DFT results

sodium orthoborate (Imm2); r²SCAN; calculated band gap: 3.59 eV
Cr1 H2 Li3 O2 (I4/mmm), double counting: following, kelvin: 600; PBEsol+DMFT at 600 K; magnetic ions' share of the states at the poorer edge of the gap by DMFT, taken as 0 if there is no gap or a wide band sets it: 77 %
As1 H2 Li1 (P-42₁m); r²SCAN+rVV10; net magnetic moment: 0.00 μB per atom
tricalcium tungstate (R-3c); r²SCAN+U; volume: 13.6 Å³ per atom [lab value: Ca3WO6 (P21/c): volume = 12.91 Å³/atom (diffraction)]